Simulation summary

formula, space group, system, experiment, functional, result
Ag2 Fr1 Rb1 Te2, "P-3m1, No. 164", strained +2.25% in shear between [11-20] and [1-100], -, DFT-PBEsol, computed lowest direct band-gap energy E_dir 0.316 eV
Be3 O4 Zn1, "I-42m, No. 121", -, -, DFT-HSE06, computed lowest direct band-gap energy E_dir 6.325 eV
Pb2SeTe, P4/nmm, +1.6% biaxial strain in the (001) plane, "unstrained PbSe0.5Te0.5 (alloy, Fm-3m): band gap 0.3 eV (300 K, optical gap)", DFT-HSE06, "computed lowest direct band-gap energy E_dir 0.916 eV; E_strain 6.117 meV per atom; average in-plane normal stress (+ tensile, − compressive) 1.826 GPa"
SrGeAs2O8, C2/m, on the lattice of BaGeAs2O8, -, DFT-PBEsol, computed lowest direct band-gap energy E_dir 2.887 eV
ZnHfN2, I-42d, +0.8% biaxial strain in the (001) plane, -, QSGW, computed lowest direct band-gap energy E_dir 4.378 eV
Mo1 S3 Se1 W1, "Cm, No. 8", "nanosheet, 1L", -, evGW0@PBEsol, computed lowest direct band-gap energy E_dir 2.615 eV
Ba1 Cd2 Cs2 O4, "C2/m, No. 12", -, -, DFT-HSE06, computed lowest direct band-gap energy E_dir 2.861 eV
NaRb2TlF6, R-3, "-2.25% biaxial strain in the (0001) plane, other dimensions held", -, DFT-HSE06, computed lowest direct band-gap energy E_dir 5.798 eV
Al1 Ga4 P5, "I-4m2, No. 119", under an applied pressure of 1.5 GPa, -, DFT-HSE06, computed lowest direct band-gap energy E_dir 2.252 eV; median photon energy hν for optical transitions 5.474 eV
stannite BeCu2SnSe4, -, in the BeCu2GeSe4 lattice, -, DFT-HSE06, computed lowest direct band-gap energy E_dir 0.748 eV
CdSnP2 chalcopyrite, -, -, band gap 1.15 eV (chalcopyrite), DFT-PBEsol, computed lowest direct band-gap energy E_dir 0.367 eV
Ca1 Cd1 K2 Sb2, "P-4m2, No. 115", uniaxially strained by -1.2% along [100], -, DD-r2SCANH, computed lowest direct band-gap energy E_dir 1.646 eV
O8 P2 Zn3, "P-1, No. 2", uniaxially strained by -0.75% along [010], -, N12, computed lowest direct band-gap energy E_dir 3.956 eV
C14H8Se2, "P2_1/c, No. 14", under an applied pressure of 1.5 GPa, -, HSE06+D3, computed lowest direct band-gap energy E_dir 3.128 eV
Mo3 S4 Se2, "Cm, No. 8", -, -, HSE06+D3, computed lowest direct band-gap energy E_dir 1.913 eV
Hf3 N4, "C2/m, No. 12", -, Hf3 N4 (I-43d): band gap 2.05 eV (soft X-ray absorption and emission spectroscopy), HSE12s, computed lowest direct band-gap energy E_dir 2.008 eV